compound; space group; case; theory; remark; result; expt.
LiAg3O2; Pn-3m; -; PBEsol; -; atomic volume 14.1 Å³ per atom; LiAg3O2 (Ibam): volume = 14.10 Å³/atom (diffraction)
hexagonal Al4SiC4; -; -; r2SCAN with spin–orbit coupling; -; intrinsic thermopower at 900 K with a scattering rate proportional to the density of states -818 μV K⁻¹; -
aluminum tungsten oxide (Al2WO6); P-31m, #162; at 600 kelvin; r2SCAN; -; "cubic force at classical thermal amplitudes (% of harmonic) 16; four-phonon percentage of the total scattering rate of heat-carrying phonons 5; wave-like tunneling share of κL in percent 7"; -
Mo-Rh-Zn compound Mo2Rh9Zn; P4/mmm, #123; -; r2SCAN; -; DOS(EF) 0.69 per eV per atom; -
La2Zr2O7 (lanthanum zirconate); C2/m, #12; Hf_La; r2SCAN with HSE06 band edges; -; "ε(0/1+) − Ev 5.09 eV; Ec − ε(0/1+) 0.55 eV"; -
lanthanum silver selenide (La5AgSe8); I-4, #82; holes; HSE06 with spin–orbit coupling; -; "thermoelectric power at 600 K and a carrier density of 1e+18 cm⁻³ 700 μV K⁻¹; thermoelectric power at 600 K and a carrier density of 1e+19 cm⁻³ 502 μV K⁻¹; thermoelectric power at 600 K and a carrier density of 1e+20 cm⁻³ 304 μV K⁻¹; thermoelectric power at 600 K and a carrier density of 1e+21 cm⁻³ 110 μV K⁻¹"; -
sodium scandium molybdenum oxide (Na2ScMoO4); P2/m, #10; -; r2SCAN+U; -; "Sc-site Vzz 1.90 ×10²¹ V/m²; η of the EFG at Sc 0.38; magnitude of the Sc quadrupole coupling constant 10.1 MHz; highest-frequency Sc NQR line 2.13 MHz; Mo-site Vzz -1.45 ×10²¹ V/m²; η of the EFG at Mo 0.87"; -
Ba2SiPo2S2; P21/m, #11; -; r2SCAN with spin–orbit coupling; -; "valence-band spin splitting Δv 0.00 meV; valence-band linear Rashba/Dresselhaus spin-splitting coefficient 0.00 eV Å; SOC-induced conduction-band spin splitting 0.00 meV; conduction band spin splitting parameter αc 0.00 eV Å"; -
nickel rhodium selenide (NiRhSe4); P2/m, #10; -; r2SCAN+rVV10; -; "exfoliation energy 40.9 meV/Å²; energy cost per atom of exfoliating a layer 154 meV per atom; monolayer density of states at the Fermi level 0.57 per eV per atom; work function of the layer 5.60 eV; monolayer thickness between outermost atomic centers 2.77 Å"; -
Cu-Sn compound Cu3Sn; P63/mmc, #194; -; r2SCAN; -; "volume-normalized absorption cross section of a small nanosphere in water (400–700 nm) 15 μm²/μm³; volume-normalized absorption cross section of a small nanosphere in water (700–1350 nm) 6.1 μm²/μm³"; -
α-quartz silicon dioxide; P3221, #154; -; optB86b-vdW; doubtful: it includes the strain energy of another functional's geometry; energy per atom referenced to the I41/amd structure -70.72 meV per atom; -
lanthanum palladium zinc germanide (La2PdZn3Ge4); P-4m2, #115; -; r2SCAN; -; "unscreened Drude plasma frequency ħω_p 4.09 eV; unscreened plasma energy (minimum over polarisation directions) 2.10 eV; lowest plasmon frequency 14.19 eV; negative of the ratio of the real to the imaginary part of the permittivity at 633 nm 0.11; αs (opaque sample) 39 %; visible light transmission (VLT) through a 10 nm film 19 %"; -
YOBr (yttrium oxybromide); P4/nmm, #129; -; TASK; -; computed bandgap 6.33 eV; -
TiTaNb2C2; P3m1; -; WC; -; electronic density of states near the Fermi level (within about 0.2 eV) 0.723 states/eV per atom; -
Sc4CuAuZnAl; R3m; 1 + 1 superlattice; PBEsol; -; formation energy -0.47 eV/atom; -
barium niobium oxide (Ba3Nb2O8); R-3, #148; -; r2SCAN; -; bulk modulus B 73 GPa; -
magnesium gold zinc phosphide (Mg3Au2Zn2P4); P-3m1, #164; -; r2SCAN; -; "partial DOS of Au 5d states at EF per eV and Au atom 0.048; partial DOS of Zn 3d states at EF per eV and Zn atom 0.001; partial DOS of P 3p states at EF per eV and P atom 0.067"; -
MgS (magnesium sulphide); P42/mnm, #136; -; r2SCAN; -; formation energy -1.63 eV/atom; MgS (Fm-3m): formation enthalpy = -346 kJ/mol (298.15 K)
Y8CSe4S3; R-3m, #166; -; r2SCAN; -; "partial DOS of Y 4d states at EF per eV and Y atom 0.55; partial DOS of C 2p states at EF per eV and C atom 0.061; partial DOS of Se 4p states at EF per eV and Se atom 0.069; partial DOS of S 3p states at EF per eV and S atom 0.048"; -
YZnB5O10; P21/c, #14; -; r2SCAN; -; "hole effective mass along the b axis 4.8 m0; m* of holes at 12° from the normal to (001) 13 m0; hole eff. mass (12° from a) 26 m0"; -
Sr-Rh-Ag compound Sr2RhAg2; C2/m, #12; -; r2SCAN; -; "closest Rh–Ag contact distance 2.67 Å; closest Sr–Rh contact distance 3.06 Å"; -
Ca9O2F14; P-3, #147; -; r2SCAN; -; electron effective mass 0.63 m0; -
La2CoIr3P4; P-4m2; -; r2SCAN; -; computed bandgap 0.00 eV; -
Ca-Ag-Au-Zn compound CaAgAu2Zn2; P-3m1, #164; -; r2SCAN; -; bulk modulus B 73 GPa; -
RbCuCl3 (rubidium copper trichloride); C2/c, #15; -; r2SCAN; -; "energy above hull (E_hull) 9 meV per atom; energy of cohesion 3.08 eV/atom; volumetric mass density 3.27 g cm⁻³"; -
Ba2Ta6O15(TeO3)2; C2/m, #12; -; r2SCAN; -; "energy above hull (E_hull) 0.0 meV per atom; energy of cohesion 6.57 eV/atom; volumetric mass density 7.12 g cm⁻³; heat of formation with spin-orbit effects included -2.820 eV/atom"; -
Y-Sc-Fe compound YSc3Fe; Pm-3m, #221; -; r2SCAN with spin–orbit coupling; -; "m_orb(Y) for M ∥ a -0.002 Bohr magnetons; m_orb(Fe) for M ∥ a 0.023 Bohr magnetons"; -
magnesium rhodium arsenide (MgRh6As4); P-6m2, #187; -; r2SCAN; metallic, and in good metals electrons carry most of the heat; "Wiedemann–Franz electronic thermal conductivity at 300 K 9.4 W m⁻¹ K⁻¹; Pugh's ratio B/G 3.37; compressional wave velocity 5.33 km s⁻¹; shear-wave speed cs 2.46 km s⁻¹; Debye sound velocity vD 2.77 km s⁻¹; Debye temperature θD 333 K; theoretical minimum κL 0.93 W m⁻¹ K⁻¹"; -
Hf2NbS3Te3; P3m1, #156; -3% equibiaxial strain in (0001); rev-vdW-DF2; -; "electronic density of states near the Fermi level (within about 0.2 eV) 0.547 states/eV per atom; average in-plane stress (tensile positive) -3.851 GPa"; -
Mn2AuSe4; C2/m; -; r2SCAN; -; "Js 0.48 T; Fermi-level spin polarization 100 %"; -
Ta2Nb2VN5; P-6m2; -; PET-OMat-S (machine-learned potential); -; bulk modulus B 324 GPa; -
ScSe; P63/mmc; -; r2SCAN; -; "volume-normalized absorption cross section of a small nanosphere in water (400–700 nm) 37 μm²/μm³; volume-normalized absorption cross section of a small nanosphere in water (700–1350 nm) 7.2 μm²/μm³"; -